Crystal, Space group, System, Functional, Result, experiment
W3Mo, "P4/mmm, No. 123", -, r²SCAN, scattering efficiency per unit path length and solid angle of the strongest Raman peak 0 ×10⁻⁹ per cm per sr; total Raman efficiency S_tot 0 ×10⁻⁹ per cm per sr, -
C2H2O4Pb, P212121, -, r²SCAN+rVV10 and r²SCAN, frequency ω of the strongest infrared-active mode 1548 cm⁻¹; absolute infrared intensity of the most intense band 1947 km/mol; combined IR intensity of all vibrational modes 5936 km/mol; highest polar LO phonon frequency 3033 cm⁻¹, -
Y3NbO7, "P-1, No. 2", electron carriers, HSE06 + spin-orbit coupling, Seebeck coefficient α for a doping density of 1e+18/cm³ at 900 K -754 μV K⁻¹; Seebeck coefficient α for a doping density of 1e+19/cm³ at 900 K -556 μV K⁻¹; Seebeck coefficient α for a doping density of 1e+20/cm³ at 900 K -358 μV K⁻¹; Seebeck coefficient α for a doping density of 1e+21/cm³ at 900 K -168 μV K⁻¹, -
RhPdAs, F-43m, on the lattice of RhNiAs, vdW-DF3-opt1, mean density of states in a window of roughly ±0.2 eV centred on EF 0.538 states/eV per atom; average Fermi velocity 4.515 10⁵ m/s, -
Sc5Ag4Au, P4/mmm, -, r²SCAN, unscreened Drude plasma energy 5.11 eV; unscreened plasma energy (minimum over polarisation directions) 4.71 eV; lowest plasmon energy 11.12 eV; Q_LSP (−ε′/ε″) at 633 nm 0.38; solar absorptance of an opaque sample 41 %; light transmittance τv of a 10 nm layer 54 %, -
VWMoPd, "I4mm, No. 107", -, HISS, mean density of states in a window of roughly ±0.4 eV centred on EF 0.479 states/eV per atom, -
La2Au3ZnGa4, P-4m2, -, r²SCAN, unscreened Drude plasma energy 4.95 eV; unscreened plasma energy (minimum over polarisation directions) 4.04 eV; lowest plasmon energy 13.13 eV; Q_LSP (−ε′/ε″) at 633 nm 0.10; solar absorptance of an opaque sample 39 %; light transmittance τv of a 10 nm layer 27 %, -
Li2TiF6 (lithium hexafluorotitanate), "P-31m, No. 162", -, SevenNet-0+D3(BJ) (machine-learned potential), atomic volume 10.3 Å3/atom, Li2TiF6 (P42/mnm): volume 10.64 Å³/atom (diffraction)
Cu2MoSe4, P-42m, "interstitial Cu, in the growth that favours it most", r²SCAN+rVV10 with HSE06 band edges, defect formation energy at mid-gap 0.74 eV, -
CoFe2V3(PO4)6, "P1, No. 1", -, r²SCAN+U, P 3p orbital occupancy per atom 1.0; occupied P 3p band centre relative to the VBM -6.62 eV; O 2p orbital occupancy per atom 5.0; occupied O 2p band centre relative to the VBM -4.44 eV, -
Ti2W, "I4/mmm, No. 139", "+3% (001) biaxial strain, out-of-plane dimension fixed", GGA-PBEsol, minimum optical phonon frequency ω_min at the Γ point (imaginary modes negative) 150.2 cm⁻¹, -
CsLiMnTe2, "I-4m2, No. 119", -, r²SCAN+rVV10 shifted to the HSE06 gap, optical absorption edge at 1 μm⁻¹ (direct transitions only) 3.17 eV; computed absorption threshold measured from the band-gap energy 0.40 eV; optical absorption edge at 10 μm⁻¹ (direct transitions only) 3.44 eV; α at 589 nm (direct transitions only) 0.00 per μm; theoretical maximum power conversion efficiency of a 0.5 μm thick solar cell from direct absorption 2.7 %, -
BiZr2O2, I4/mmm, -, r²SCAN, Bi 6s contribution to N(EF) in states per eV per Bi atom 0.007; Bi 6p contribution to N(EF) in states per eV per Bi atom 0.092; Zr 4d contribution to N(EF) in states per eV per Zr atom 0.64; O 2p contribution to N(EF) in states per eV per O atom 0.039, -
C10H8CaO11Zn, "P2/c, No. 13", -, r²SCAN+rVV10, electric field gradient Vzz at Ca -2.31 ×10²¹ V/m²; quadrupole asymmetry parameter for calcium 0.90; magnitude of CQ(Ca) 2.28 MHz; highest zero-field quadrupole resonance frequency of the Ca nuclei 0.446 MHz; electric field gradient Vzz at Zn -1.11 ×10²¹ V/m²; quadrupole asymmetry parameter for zinc 0.56, -
Mg2Al2Te5, "P-3m1, No. 164", -, r²SCAN+rVV10, B/G ratio 1.78; vl 3.48 km s⁻¹; transverse speed of sound 1.97 km s⁻¹; Debye-averaged speed of sound 2.19 km s⁻¹; θD 211 K; minimum phonon thermal conductivity 0.43 W m-1 K-1, -
LiMgInCl6, "P-31c, No. 163", -, r²SCAN shifted to the HSE06 gap, optical absorption edge at 1 μm⁻¹ (direct transitions only) 5.07 eV; computed absorption threshold measured from the band-gap energy 0.05 eV; optical absorption edge at 10 μm⁻¹ (direct transitions only) 5.33 eV; α at 589 nm (direct transitions only) 0.00 per μm; theoretical maximum power conversion efficiency of a 0.5 μm thick solar cell from direct absorption 0.0 %, -